{"formula": "ThCl4", "sg": "I41/a", "xc": "DFT-HSE06", "calculated smallest direct gap [eV]": 5.40, "bandgap calculated with spin–orbit coupling (SOC) [eV]": 5.36, "calculated direct gap Eg,dir with spin-orbit coupling included [eV]": 5.41}
{"formula": "orthorhombic YMgAsSe", "sg": "Pmmn", "xc": "DFT-HSE06", "calculated smallest direct gap [eV]": 1.17, "bandgap calculated with spin–orbit coupling (SOC) [eV]": 0.98}
{"formula": "orthorhombic Be6PdPtTe8", "sg": "Pmm2", "xc": "DFT-HSE06", "calculated smallest direct gap [eV]": 1.88}
{"formula": "trigonal ordered Cs0.5K1.5ZnH4", "sg": "P-3m1", "xc": "DFT-HSE06", "calculated smallest direct gap [eV]": 3.81, "bandgap calculated with spin–orbit coupling (SOC) [eV]": 3.81}
{"formula": "triclinic Cs2SbCl4F2", "sg": "P-1", "xc": "DFT-HSE06", "calculated smallest direct gap [eV]": 1.15, "bandgap calculated with spin–orbit coupling (SOC) [eV]": 1.11}
{"formula": "Sr3AsP2", "sg": "P-62m", "xc": "DFT-HSE06", "calculated smallest direct gap [eV]": 1.79, "bandgap calculated with spin–orbit coupling (SOC) [eV]": 1.02}
{"formula": "LiCr(PO4)(OH)", "sg": "P-1", "xc": "DFT-HSE06", "calculated smallest direct gap [eV]": 4.83}
{"formula": "trigonal CaRu2O6", "sg": "P-31m", "xc": "DFT-HSE06", "calculated smallest direct gap [eV]": 2.52}
{"formula": "orthorhombic vanadium(III) oxyfluoride", "sg": "Pnma", "xc": "r²SCAN+U", "calculated smallest direct gap [eV]": 1.46}
{"formula": "InCrUO6", "sg": "P-31c", "xc": "DFT-HSE06", "calculated smallest direct gap [eV]": 2.86, "bandgap calculated with spin–orbit coupling (SOC) [eV]": 2.69}
{"formula": "monoclinic MgSnGe2O6", "sg": "C2/c", "xc": "DFT-HSE06", "calculated smallest direct gap [eV]": 3.16, "bandgap calculated with spin–orbit coupling (SOC) [eV]": 3.04, "calculated direct gap Eg,dir with spin-orbit coupling included [eV]": 3.15}
{"formula": "monoclinic SrSn2F6", "sg": "C2/c", "xc": "DFT-r2SCAN", "calculated smallest direct gap [eV]": 3.99, "bandgap calculated with spin–orbit coupling (SOC) [eV]": 3.87}
{"formula": "monoclinic K3GaSe3", "sg": "C2/m", "xc": "r²SCAN+rVV10", "calculated smallest direct gap [eV]": 2.75}
{"formula": "monoclinic RbKPuCl6", "sg": "Cc", "xc": "r²SCAN+U", "calculated smallest direct gap [eV]": 1.69, "bandgap calculated with spin–orbit coupling (SOC) [eV]": 1.59}
{"formula": "orthorhombic K5Tl3O", "sg": "Cmcm", "xc": "DFT-HSE06", "calculated smallest direct gap [eV]": 0.41, "bandgap calculated with spin–orbit coupling (SOC) [eV]": 0.42, "calculated direct gap Eg,dir with spin-orbit coupling included [eV]": 0.54}
{"formula": "monoclinic SiP2O7", "sg": "P21/c", "xc": "DFT-HSE06", "calculated smallest direct gap [eV]": 8.46, "bandgap calculated with spin–orbit coupling (SOC) [eV]": 8.25}
{"formula": "Ni6O7", "sg": "P-1", "xc": "r²SCAN+U", "calculated smallest direct gap [eV]": 0.63}
{"formula": "monoclinic AgCd2InS4", "sg": "Cm", "xc": "DFT-HSE06", "calculated smallest direct gap [eV]": 1.26}
{"formula": "triclinic C9H11Br2NO2", "sg": "P-1", "xc": "DFT-HSE06", "calculated smallest direct gap [eV]": 4.08, "bandgap calculated with spin–orbit coupling (SOC) [eV]": 4.08}
{"formula": "orthorhombic ZnAlSbTe", "sg": "Pmn21", "xc": "HSE06+D3", "calculated smallest direct gap [eV]": 2.16, "bandgap calculated with spin–orbit coupling (SOC) [eV]": 1.92, "ρ [g/cm³]": 5.10, "decomposition energy ΔEd (compound minus competing phases) [meV atom⁻¹]": 12}
{"formula": "orthorhombic Sr3Co2O5Cl2", "sg": "Imm2", "xc": "DFT-HSE06", "calculated smallest direct gap [eV]": 2.85}
{"formula": "trigonal AgAs2Br", "sg": "P3m1", "xc": "DFT-HSE06", "calculated smallest direct gap [eV]": 1.51, "bandgap calculated with spin–orbit coupling (SOC) [eV]": 1.02}
{"formula": "monoclinic CdC5ONH5Cl2", "sg": "C2/c", "xc": "DFT-HSE06", "calculated smallest direct gap [eV]": 4.62, "bandgap calculated with spin–orbit coupling (SOC) [eV]": 4.57}
{"formula": "InMoSbO6", "sg": "P42nm", "xc": "DFT-HSE06", "calculated smallest direct gap [eV]": 2.03, "measured": "InMoSbO6 (orthorhombic layered van der Waals oxide, P21212): band gap = 2.9 eV (powder, UV-vis-NIR diffuse reflectance)"}
{"formula": "monoclinic Na2MnGeO4", "sg": "Pc", "xc": "r²SCAN+U", "calculated smallest direct gap [eV]": 2.40}
{"formula": "rhombohedral KLaTe2", "sg": "R-3m", "xc": "DFT-HSE06", "calculated smallest direct gap [eV]": 2.81, "bandgap calculated with spin–orbit coupling (SOC) [eV]": 1.91}
{"formula": "monoclinic RbAgPu2Br8", "sg": "P2/m", "xc": "DFT-HSE06", "calculated smallest direct gap [eV]": 3.07}
{"formula": "Cs2NaBiCl6", "sg": "Fm-3m", "xc": "DFT-HSE06", "calculated smallest direct gap [eV]": 4.87, "bandgap calculated with spin–orbit coupling (SOC) [eV]": 3.72, "calculated direct gap Eg,dir with spin-orbit coupling included [eV]": 4.04, "measured": "optical gap = 3.42 eV (UV-vis absorption)"}
{"formula": "trigonal magnesium phosphide", "sg": "P-3m1", "xc": "DFT-HSE06", "calculated smallest direct gap [eV]": 2.61, "bandgap calculated with spin–orbit coupling (SOC) [eV]": 1.86, "measured": "Mg3P2 (Ia-3): band gap = 1.6 eV (approximate value)"}
{"formula": "orthorhombic K2MnAuS4", "sg": "Fddd", "xc": "DFT-HSE06", "calculated smallest direct gap [eV]": 0.18}
{"formula": "orthorhombic RbAuSe", "sg": "Pmma", "xc": "DFT-HSE06", "calculated smallest direct gap [eV]": 2.05, "bandgap calculated with spin–orbit coupling (SOC) [eV]": 1.70, "calculated direct gap Eg,dir with spin-orbit coupling included [eV]": 1.91}
{"formula": "SnSe5", "sg": "C2/m", "xc": "DFT-HSE06", "calculated smallest direct gap [eV]": 1.30, "bandgap calculated with spin–orbit coupling (SOC) [eV]": 0.77, "calculated direct gap Eg,dir with spin-orbit coupling included [eV]": 1.30}